| Compound | Space group | System | Theory | Remark | Result | experiment |
|---|---|---|---|---|---|---|
| BiSrO₂I | #63 | - | r2SCAN shifted to the HSE06 gap+SOC | - | photon energy at which the direct absorption coefficient reaches 1 μm⁻¹ 3.92 eV; calculated blueshift of the absorption onset from the bandgap 0.25 eV; photon energy at which the direct absorption coefficient reaches 10 μm⁻¹ 4.40 eV; α_direct at λ = 589 nm 0.00 per μm; theoretical maximum power conversion efficiency of a 0.5 μm thick solar cell from direct absorption 0.1 % | - |
| C8H6N2S6 | P21/c | at 0.5 GPa | HSE12s | - | calculated band gap E_g 1.07 eV | - |
| CrN | #139 | point defect Ti_Cr, 1-in-16 replacement | hybrid DFT (HSE06) | doubtful: it includes the strain energy of another functional's geometry | substitution energy -1.73 eV | - |
| Ni₂Ba₂RbF₁₁ | #139 | - | hybrid DFT (HSE06) | - | calculated lowest direct bandgap 3.35 eV | - |
| Ga₆NiLa | #123 | - | DFT (r2SCAN) | - | reflectivity (450 nm) 56 %; reflectivity (550 nm) 56 %; reflectivity (633 nm) 55 %; reflectivity (650 nm) 54 % | - |
| Ga₂IrCoFe₂Ti₂ | #115 | - | DFT (r2SCAN) | - | resistivity–mean free path product along the worst axis 313 ×10⁻¹⁶ Ω m² | - |
| FeVHf | #74 | - | DFT (r2SCAN) | - | slope of ln(magnetic moment) vs. ln(volume) 2.93; bulk modulus under hydrostatic loading 135 GPa | - |
| Sc6SnS3 | P21/m | - | DFT (r2SCAN) | - | distance between the nearest scandium and sulfur atoms 2.49 Å; distance between the nearest scandium and tin atoms 2.96 Å | - |
| CaPbHgO4 | P2/m | - | DFT (r2SCAN) | - | m_e* 0.25 m_e | - |
| La2Ni2O5 | P42/m | - | DFT-PBEsol | - | lowest zone-center optical phonon frequency (negative if imaginary) 99.91 1/cm | - |
| Ga₂ZnZr | #123 | - | r2SCAN with the coupling to phonons | - | Sommerfeld coefficient γ (r2SCAN, SOC-corrected where applicable) 2.58 mJ/(mol K²) | - |
| AlAuS₂ | #15 | - | r2SCAN+rVV10 | - | heat of formation -0.69 eV/atom | - |
| FeCeBa₂O₆ | #225 | - | r2SCAN+U | - | J_s 0.32 T; degree of spin polarisation at the Fermi energy 100 % | - |
| Zn2Si2As3P | C2 | at 600 K | DFT (r2SCAN) | - | 50% thermal conductivity accumulation frequency at 100 nm grain size 65 1/cm; 90% thermal conductivity accumulation frequency at 100 nm grain size 146 1/cm | - |
| AuAgMgSr | #160 | - | DFT (r2SCAN) | - | Bader partial charge averaged over Sr sites 1.39 e; Bader partial charge averaged over Mg sites 1.44 e; Bader partial charge averaged over Ag sites -1.08 e; Bader partial charge averaged over Au sites -1.76 e | - |
| Ca2PbF8 | C2/m | - | DFT (r2SCAN) | - | Bader partial charge averaged over Ca sites 1.71 e; Bader partial charge averaged over Pb sites 2.54 e; Bader partial charge averaged over F sites -0.75 e | - |
| Ca3Si2O7 | P21/c | - | DFT (r2SCAN) | - | square root of the a-axis mean-square displacement of Ca at 298 K 0.087 Å; root mean square displacement (RMSD) of Ca along the crystallographic b axis at 298 K 0.088 Å; r.m.s. amplitude of thermal vibration of Ca along the c-axis at T = 298 K 0.080 Å; square root of the a-axis mean-square displacement of Si at 298 K 0.068 Å; root mean square displacement (RMSD) of Si along the crystallographic b axis at 298 K 0.069 Å; r.m.s. amplitude of thermal vibration of Si along the c-axis at T = 298 K 0.072 Å | - |
| Al₇P₃As₃Sb | #44 | point defect v_P (q = 0) (site 2 of 3), 28 atoms per supercell | hybrid DFT (HSE06) | doubtful | total magnetic moment per cell 0.000 μ_B; maximum local spin moment 0.048 μ_B | - |
| AlGaAg₂La₄ | #166 | - | DFT (r2SCAN) | - | average Bader volume per La atom 25.3 Å^3; average Bader volume per Ag atom 29.1 Å^3; average Bader volume per Ga atom 32.0 Å^3; average Bader volume per Al atom 31.8 Å^3 | - |
| SnAg₂S₂Te | #44 | - | DFT-PBEsol | - | heat of formation -0.18 eV/atom | - |
| PtNiCaGe₂ | #119 | - | DFT (r2SCAN) | - | Ni quadrupolar coupling constant C_Q (absolute value) 3.52 MHz; highest NQR transition frequency for Ni 1.76 MHz; germanium electric field gradient (V_zz) 5.24 ×10²¹ V/m²; Ge quadrupolar coupling constant C_Q (absolute value) 24.8 MHz; highest NQR transition frequency for Ge 4.13 MHz | - |
| Co₀.₇₆Cr₀.₁₂P₀.₁₂ metallic glass | - | - | DFT (r2SCAN) | a learned potential made the glass | harmonic c_V at 100 K 0.239 J g⁻¹ K⁻¹; harmonic c_V at 150 K 0.327 J g⁻¹ K⁻¹; harmonic c_V at 200 K 0.373 J g⁻¹ K⁻¹; harmonic c_V at 250 K 0.399 J g⁻¹ K⁻¹; harmonic c_V at room temperature 0.415 J g⁻¹ K⁻¹; harmonic c_V at 400 K 0.432 J g⁻¹ K⁻¹ | - |
| Ca3Mg2Ni7 | R-3m | - | DFT (r2SCAN) | - | DOS at the Fermi level 0.72 per eV per atom | - |
| PbO | Pnma | at 1 GPa | DFT (LDA) | - | calculated band gap E_g 1.48 eV | PbO (P4/nmm): band gap = 1.94 eV (an indirect gap, at 300 K, by optical absorption, on a single crystal) |